Formula & Space group & Case & Functional & Result & lab value \\
\hline
LiZn$_{2}$BO$_{4}$ & I$\bar{4}$2m & - & HSE & calculated minimum direct band gap 4.93 eV & - \\
BaCrO4 & P21/c & - & HSE & calculated minimum direct band gap 4.41 eV; calculated band gap in the presence of spin-orbit coupling 4.37 eV & BaCrO4 (Pnma): band gap = 2.63 eV, band gap = 2.63 eV (powder, UV-visible diffuse reflectance) \\
AgFeP$_{2}$O$_{7}$ & P2$_{1}$/c & - & r²SCAN+U & calculated minimum direct band gap 2.15 eV & - \\
zircon-type EuVO$_{4}$ & - & geometry optimized with r2SCAN & PBE0 & calculated minimum direct band gap 4.25 eV & - \\
CsTl$_{2}$MnBr$_{5}$ & I4/mcm & - & HSE & calculated minimum direct band gap 3.97 eV; calculated band gap in the presence of spin-orbit coupling 3.67 eV & - \\
HgGa$_{2}$Br$_{8}$ & C2/m & - & HSE & calculated minimum direct band gap 3.22 eV; calculated band gap in the presence of spin-orbit coupling 3.12 eV; calculated spin-orbit-corrected direct band-gap energy 3.14 eV & - \\
CsTlTcF$_{6}$ & P4$_{2}$nm & - & HSE & calculated minimum direct band gap 5.31 eV & - \\
Cs$_{2}$RbLuCl$_{6}$ & Fm$\bar{3}$m & - & HSE & calculated minimum direct band gap 6.46 eV; calculated band gap in the presence of spin-orbit coupling 6.44 eV & - \\